Computed values

* BaZn (Pm-3m, cubic): DFT-HSE06 (remark: doubtful: it includes the strain energy of another functional's geometry) E_form -0.14 eV per atom
* Ca₃FeAlSi₃O₁₂ (Ia-3, cubic): r2SCAN+U shear modulus of elasticity 97.5 GPa, tensile modulus 244 GPa, Poisson's ratio 0.25, mass per unit volume 3.72 g cm⁻³, K 163 GPa, A^U 0.02
* FeIn₂PuO₈ (Cmmm, orthorhombic): r2SCAN+U volume 12.7 Å3/atom
* V₅Si₄ (Pnma, orthorhombic): DFT-r2SCAN average energy of a set of vacancies 1.13 eV
* LuHCl (R-3m, rhombohedral): HSE06 + SOC S (undoped, τ ∝ 1/DOS, 300 K) 56 μV K⁻¹, S (undoped, τ ∝ 1/DOS, 600 K) 101 μV K⁻¹, S (undoped, τ ∝ 1/DOS, 900 K) 96 μV K⁻¹
* PbO (P4/nmm, tetragonal): DFT-PBEsol low-frequency dielectric constant 15.8 [expt.: static permittivity = 25.9 (tetragonal)]
* crystalline HfMoC2 on amorphous HfSiO4 with 2 O/nm² between them: r2SCAN with HSE06 band edges (remark: a learned potential made the glass; doubtful) p-type Schottky barrier 3.252 eV
* Sr2Pd3Sn2 (C2/m): DFT-r2SCAN density of states at the Fermi level with spin-orbit coupling 0.30 per eV per atom
* Zr5AlPb2 (I4/mcm), (100) surface: DFT-r2SCAN vacuum work function 4.06 eV
* Y₄Ni₃C₅ (C2/m, monoclinic): DFT-r2SCAN volume 14.6 Å3/atom
* CuAg₁₄In (Amm2, orthorhombic): DFT-r2SCAN In 5p electron count per atom (filled states) 2.8, occupied In 5p band center relative to the Fermi level -3.41 eV
* Ca₂ZrTiSi₂O₁₀ (P-1, triclinic), Nb_Zr center: r2SCAN with HSE06 band edges (remark: further charges may be stable) (0/+) defect level above the top of the valence band 4.12 eV
* Sr2MgAsPO8 (R3m): HSE06+BSE optical reflectance for 589 nm light 8.343 %, index of refraction n for 589 nm light 1.812
* RbZn₄(BO₃)₃ (P2/c, monoclinic), Li_Zn center, Wyckoff position 4g (0.49, 0.15, 0.12): DFT-HSE06 (remark: further charges may be stable) (-/0) defect level above the top of the valence band 0.72 eV, (-/0) defect level below the bottom of the conduction band 4.05 eV
* AlMoIrRh (Pmmm, orthorhombic): DFT-r2SCAN N(E) within ~0.2 eV of E_F 0.978 states/eV per atom, mean magnitude of the group velocity on the Fermi surface 3.359 10⁵ m/s, Voigt–Reuss–Hill shear modulus 57.01 GPa, Hill Young's modulus E_H 159.1 GPa, Poisson's ratio ν_H in the Hill approximation 0.396, v_L (polycrystal) 5.242 km/s
* Sc₅InGa₂ (I4/mcm, tetragonal): DFT-r2SCAN bulk modulus B_0 73 GPa
* NiCu₈Au₂ (C2/m, monoclinic): DFT-r2SCAN ⟨ε_2^inter⟩ (800–2500 nm) 22
* Mg₂SiTe₄ (I-42m, tetragonal): vdW-DF Voigt–Reuss–Hill shear modulus 11.00 GPa, Hill Young's modulus E_H 28.66 GPa, elastic constant C11 37.87 GPa, elastic constant C12 12.34 GPa, elastic constant C13 21.63 GPa, elastic constant C33 30.57 GPa
* Cs₆HCl₃F₂ (C2/m, monoclinic): r2SCAN+rVV10 energy above the hull (EAH) 40 meV per atom, cohesive energy of the solid 3.21 eV per atom, mass per unit volume 3.86 g cm⁻³
* monoclinic HfMo₂O₈ (C2/c, monoclinic), (001) in-plane biaxial strain of -1%: DFT-r2SCAN E(ε) − E(0) 1.733 meV per atom, average in-plane normal stress (+ tensile, − compressive) -2.192 GPa
* Zr4PtZn (I422): DFT-r2SCAN bulk modulus B_0 125 GPa
* Ba₂NCl (R3m, rhombohedral): r2SCAN+rVV10 volume 26.9 Å3/atom
* Cr₂VBO₆ (P-1, triclinic): DFT-r2SCAN E_form -2.53 eV per atom
* ZrVRu₂ (Fm-3m, cubic): MACE-MPA-0 (machine-learned potential) (remark: without LO-TO splitting) highest-frequency Γ mode without LO–TO splitting 225 cm^-1
* Y₂Pd₃Al (P6₃/mmc, hexagonal): DFT-r2SCAN electric field gradient V_zz at Al -0.53 ×10²¹ V/m², Al quadrupolar asymmetry parameter η_Q 0.00, absolute value of eQV_zz/h at the aluminum nucleus 1.90 MHz, Al NQR frequency ν_NQR (highest line) 0.569 MHz
* YSbSe3 (R-3), 121Sb Mössbauer spectrum: r2SCAN+rVV10 Sb Mössbauer isomer shift with respect to InSb -8.06 mm/s, quadrupole coupling eQV_zz at the Sb site 0.33 mm/s, electric field gradient V_zz at Sb -0.76 ×10²¹ V/m², Sb quadrupolar asymmetry parameter η_Q 0.00
* Nd3Mg3AgCd2 (P-62m): DFT-r2SCAN volume 26.2 Å3/atom
* EuTiO3Cl (C2/m): DFT-HSE06 calculated bandgap energy 3.06 eV
* Hf₄Au₂CN (P-3m1, trigonal): DFT-r2SCAN real part of the dielectric function at 633 nm -1.2, dielectric loss factor ε″ at 633 nm wavelength 15
* dioptase (CuSiO₃·H₂O): optB86b-vdW lattice constant a 14.643 Å, unit-cell parameter c 7.790 Å [expt.: a = 14.566, c = 7.778 Å (diffraction)]
* SbF₃ (Imm2, orthorhombic): r2SCAN+rVV10 volume 15.3 Å3/atom [expt.: SbF3 (Ama2): volume = 16.76 Å³/atom (diffraction)]
* L12 LaPb3 (Pm-3m): DFT-r2SCAN shear modulus of elasticity 17.8 GPa, tensile modulus 47.9 GPa, Poisson's ratio 0.35, mass per unit volume 10.4 g cm⁻³, K 52.3 GPa, A^U 1.3